First-principles data

triclinic Sr₃OI₃Br in #2 was studied in r2SCAN+rVV10, where its total magnetic moment per atom equals 0.00 μ_B/atom. tetragonal lithium europium osmium phosphide LiEuOs₄P₄ in #123 was studied in r2SCAN, where its mass density equals 10.59 g/cm³, its decomposition energy (negative if stable) equals 19 meV per atom, its E_coh per atom equals 5.61 eV atom⁻¹ and its electronic density of states at the Fermi level N(E_F) equals 0.36 per eV per atom. Within PET-OMAD-S (machine-learned potential), GaAlN2 in R3m is found to have an incompressibility of 188 GPa. Within PBEsol, half-Heusler NiScSb (+0.75% (001) biaxial strain) is found to have a mean atomic volume of 18.5 A^3/atom. cubic Ca₄SeS₃ in #221 was studied in PET-MAD-S 1.6+D3(BJ) (machine-learned potential), where its Debye temperature from elastic constants equals 422.9 K. NaTl-type InNa (+2.4% (001) biaxial strain) was studied in PBEsol, where its lowest optical phonon frequency at Γ (imaginary shown as negative) equals 93.46 cm^-1. Within r2SCAN+rVV10, monoclinic potassium yttrium bismuth selenide K₂YBiSe₄ in #10 is found to have a mean atomic volume of 29.3 A^3/atom. tetragonal strontium zirconate (uniaxially strained by +1.6% along [001]) was studied in BLYP, where its elastic strain energy equals 2.933 meV per atom and its uniaxial stress σ (positive in tension) equals 3.905 GPa. delafossite cuprous ferrite was studied in r2SCAN+U, where its μ_0M_s equals 0.00 T and its E(lowest non-FM order) − E(FM) equals -10 meV per magnetic atom. In experiments on CuFeO2 (R-3m), the saturation moment per atom is 1.25 μB (delafossite, rhombohedral, powder, in a saturating field, 8 K, pulsed-field magnetization). Within HSE06, tetragonal BaLi₂SiS₄ in #121 is found to have a theoretical bandgap of 3.71 eV. In2SnTe4 in I-4 was studied in r2SCAN+rVV10, where its mass density equals 5.77 g/cm³ and its E_coh per atom equals 2.97 eV atom⁻¹. PdAu in P4/nmm was studied in PBE, where its ⟨v_F⟩ equals 3.881 10⁵ m/s. Within DD-r2SCANH with spin-orbit coupling, CaNbO3(OH) in P21 is found to have a DD-r²SCANH direct–fundamental gap difference E_g,dir − E_g of 0.00 eV. CsNaAc2O4 in P3m1 was studied in PBEsol, where its theoretical bandgap equals 2.59 eV. Within PBEsol+DMFT at 600 K, paramagnetic, tetragonal cesium iron niobium selenide CsFeNbSe₄ in #82 (double counting: following, kelvin: 600) is found to have a DMFT band gap in the paramagnetic phase of 1.1 eV, a max. long-lived local moment m_z (DMFT, PM phase) of 3.7 μ_B and a largest unscreened (instantaneous) local moment along one axis within DMFT of 3.81 μ_B. Within r2SCAN, hexagonal LiPd intermetallic in #187 (wavelength: 633, thickness: 10) is found to have a C*_ab of 4, a solar absorptance of a flat surface of 37 %, a daylight transmittance at a film thickness of 10 nm of 47 %, a width of the hyperbolic energy window of 1.39 eV and a difference in %R between polarizations (λ = 633 nm) of 42 points. cesium silver bismuth chloride double perovskite was studied in HSE06, where its theoretical smallest direct band-gap energy E_g,dir equals 3.84 eV. Within HSE06, tetragonal Hg₆PF₉Te₄ in #87 is found to have a theoretical smallest direct band-gap energy E_g,dir of 3.11 eV. Within r2SCAN+rVV10, triclinic mercury tin fluoride Hg₃SnF₆ in #2 is found to have a theoretical Kane energy parameter of the lowest vertical band-to-band transition of 2.84 eV. Within r2SCAN, tetragonal rubidium yttrium selenide RbY₄Se₄ in #139 is found to have a ΔE_f of -1.72 eV atom⁻¹. Cs2AgClF8 in Immm was studied in r2SCAN, where its total (electronic + ionic) dielectric constant equals 8.1. tetragonal Tl₄OBr₂ in #139 was studied in r2SCAN+rVV10, where its ΔE_f equals -0.67 eV atom⁻¹. Within r2SCAN, cubic lanthanum rhodium carbide LaRh₃C in #221 is found to have a theoretical bandgap of 0.00 eV. FeCoP in Pnma was studied in r2SCAN, where its mass density equals 7.50 g/cm³, its decomposition energy (negative if stable) equals -30 meV per atom, its E_coh per atom equals 4.69 eV atom⁻¹ and its electronic density of states at the Fermi level N(E_F) equals 0.25 per eV per atom.